DFT results

## SnCa2Te3 (P-3m1, no. 164)
r²SCAN+rVV10 results
formation energy per atom: -1.34 eV/atom

## In2NiLu (Cmcm, no. 63)
LDA results
remark: doubtful: it includes the strain energy of another functional's geometry
formation energy per atom: -0.46 eV/atom

## BiInNi3 (Pnma, no. 62)
HSE06 results
formation energy per atom: -0.09 eV/atom

## Zr2Ge2SbTe (P4mm, no. 99)
r²SCAN+rVV10 results
formation energy per atom: -0.79 eV/atom

## PdRuMoO6 (P1)
r2SCAN results
formation energy per atom: -1.39 eV/atom

## TlSbSe2 (R-3m, no. 166)
HSE06 results
remark: doubtful: it includes the strain energy of another functional's geometry
formation energy per atom: -0.34 eV/atom

## Cs2NbI4Cl2 (I4/mmm)
r²SCAN+rVV10 results
formation energy per atom: -1.46 eV/atom

## GaAg2Ca3 (P4/mmm, no. 123)
LDA results
remark: doubtful: it includes the strain energy of another functional's geometry
formation energy per atom: -0.37 eV/atom

## Cu3LaSr2O6 (Cmcm, no. 63)
r2SCAN results
formation energy per atom: -2.05 eV/atom

## Mg2BaN2O8 (P-3, no. 147)
r2SCAN results
formation energy per atom: -1.44 eV/atom

## HgSiF6 (mercury(II) hexafluorosilicate) (R-3, no. 148)
r2SCAN results
formation energy per atom: -2.74 eV/atom

## TiC5H5Cl3 (P2_1/m, no. 11)
r²SCAN+rVV10 results
formation energy per atom: -0.57 eV/atom
measured: formation enthalpy -609.9 kJ/mol (quoted from the NIST WebBook)

## Sn2PtS4Se2 (C2/m)
rVV10 results
formation energy per atom: -0.46 eV/atom

## HgZnBa4O6 (Cc, no. 9)
PBEsol results
formation energy per atom: -2.12 eV/atom

## Sb4As2Se3 (P-3m1, no. 164)
r²SCAN+rVV10 results
formation energy per atom: -0.14 eV/atom

## W3As4 (I4/mmm, no. 139)
LDA results
formation energy per atom: 0.10 eV/atom